SnTi2 [P6_3/mmc, hexagonal] was studied in r²SCAN+rVV10, where its compression modulus equals 120 GPa.
Ac2SiCl2 [P-3m1, trigonal] was studied in r²SCAN+rVV10, where its compression modulus equals 51 GPa.
ScBiO4 [P4/m, tetragonal] was studied in DFT (r2SCAN), where its compression modulus equals 84 GPa.
Within DFT (r2SCAN), AlNi5 [Cmmm, orthorhombic] is found to have a compression modulus of 205 GPa.
AgPdY4 [F-43m, cubic] was studied in DFT (r2SCAN), where its compression modulus equals 60 GPa.
β-Ga2O3 [C2/m, monoclinic] (based on the r2SCAN crystal structure) was studied in RPA, where its compression modulus equals 191 GPa. As measured, it has a bulk modulus of 185 GPa (β, Voigt average from measured single-crystal stiffnesses).
ZnNiLa2Ge4 [Amm2, orthorhombic] was studied in DFT (r2SCAN), where its compression modulus equals 88 GPa.
Within DFT (r2SCAN), Mg3Si9B36C [R3m, rhombohedral] is found to have a compression modulus of 168 GPa.
Within DFT (r2SCAN), Pd8Co5S14 [C222, orthorhombic] is found to have a compression modulus of 72 GPa.
Within DFT (r2SCAN), MnLa2H6 [Fm-3m, cubic] is found to have a compression modulus of 79 GPa.
BeLu2O4 [I4/mmm, tetragonal] was studied in DFT (r2SCAN), where its compression modulus equals 214 GPa.
Within DFT (r2SCAN), Au5Ag [P-62m, hexagonal] is found to have a compression modulus of 143 GPa.
Within DFT (r2SCAN), ScCu3Se3 [R-3, rhombohedral] is found to have a compression modulus of 71 GPa.
Within r²SCAN+rVV10, rhombohedral C60 polymer (C) is found to have a compression modulus of 56 GPa. When C (diamond, Fd-3m) is measured, the bulk modulus is 444.8 GPa (Brillouin scattering).
Mg3Ni5O8 [R-3m] was studied in r²SCAN+U, where its compression modulus equals 191 GPa.
CoMnB2 [Pmc2_1, orthorhombic] was studied in DFT (r2SCAN), where its compression modulus equals 256 GPa.
CaCoGe2O6 [C2/c] was studied in r²SCAN+U, where its compression modulus equals 109 GPa.
Within r²SCAN+U+rVV10, tetragonal spinel Mn2CoO4 is found to have a compression modulus of 161 GPa.
InAu2La3 [P4/mmm, tetragonal] was studied in DFT (r2SCAN), where its compression modulus equals 64 GPa.
Within DFT (PBEsol), SnInAg8Au2 [Cm, monoclinic] is found to have a compression modulus of 112 GPa.
Within SevenNet-l3i5 (machine-learned potential), TiVCN [I4_1md, tetragonal] is found to have a compression modulus of 260 GPa.
Ba8Rh2O [C2/m] was studied in r²SCAN+rVV10, where its compression modulus equals 15 GPa.
Within PET-OMat-S (machine-learned potential), Ga2Au2Pt3 [R-3m, rhombohedral] is found to have a compression modulus of 143 GPa.
Rh5Mg2SiB2 [P4/mbm, tetragonal] was studied in DFT (r2SCAN), where its compression modulus equals 219 GPa.